Simulation summary

La₃LuO₄Bi₄S₈ (space group I4mm); r2SCAN+D3(BJ); volume per atom: 22.2 Å^3/atom
TiNb2 (space group Cmcm), -1% biaxial strain in the (100) plane; SevenNet-l3i5 (machine-learned potential); volume per atom: 17.7 Å^3/atom
Fe₅Co₆Al (space group I4/mmm); r2SCAN; volume per atom: 11.4 Å^3/atom
Cs₂PoI₆ (space group Fm3̄m); r2SCAN+rVV10; volume per atom: 45.5 Å^3/atom [experiment: volume 45.52 Å³/atom (diffraction)]
Co2Ni3Ag (space group P4/mmm), -0.75% biaxial strain in the (001) plane; EAM (force field); volume per atom: 12.2 Å^3/atom
CaSrSi (space group F4̄3m); PET-MAD-S 1.6+D3(BJ) (machine-learned potential); volume per atom: 33.1 Å^3/atom [experiment: CaSrSi (Pnma): volume 30.63 Å³/atom (diffraction)]
CrNpOSe₂ (space group C2/m); r2SCAN; volume per atom: 18.4 Å^3/atom
PdSiB₂O₆ (space group I4̄2d); r2SCAN+rVV10; volume per atom: 10.7 Å^3/atom